Computed values

BaAc₂PdO₅ (space group P4/mbm, No. 127), element: Ba
functional: r²SCAN, harmonic, at constant volume
constant-volume heat capacity at 298 K (r2SCAN, harmonic approximation): 194.4 J/(mol K)

CaNiH3 (space group Pm-3m)
functional: r²SCAN, harmonic, at constant volume
constant-volume heat capacity at 298 K (r2SCAN, harmonic approximation): 63.5 J/(mol K)

marcasite-type ruthenium ditelluride (RuTe2)
functional: r²SCAN+rVV10, harmonic, at constant volume
constant-volume heat capacity at 298 K (r2SCAN, harmonic approximation): 70.5 J/(mol K)
experimental value: RuTe2 (Pa-3): heat capacity 72.42 J/(mol K) (powder, 298.15 K, adiabatic calorimetry)

Li₂ThSb₂ (space group P3̄m1, No. 164)
functional: r²SCAN+rVV10, harmonic, at constant volume
constant-volume heat capacity at 298 K (r2SCAN, harmonic approximation): 115.5 J/(mol K)

OsSbS (space group P2₁/c, No. 14), element: Sb
functional: r²SCAN, harmonic, at constant volume
constant-volume heat capacity at 298 K (r2SCAN, harmonic approximation): 66.9 J/(mol K)

SrCaPb (space group Pnma, No. 62), element: Sr
functional: r²SCAN, harmonic, at constant volume
constant-volume heat capacity at 298 K (r2SCAN, harmonic approximation): 72.9 J/(mol K)

CuNbBr₆ (space group R3̄, No. 148)
functional: r²SCAN+D4, harmonic, at constant volume
constant-volume heat capacity at 298 K (r2SCAN, harmonic approximation): 193.6 J/(mol K)

SrPd₃Zn₂ (space group P6/mmm, No. 191), at: L
functional: r²SCAN, harmonic, at constant volume
constant-volume heat capacity at 298 K (r2SCAN, harmonic approximation): 144.0 J/(mol K)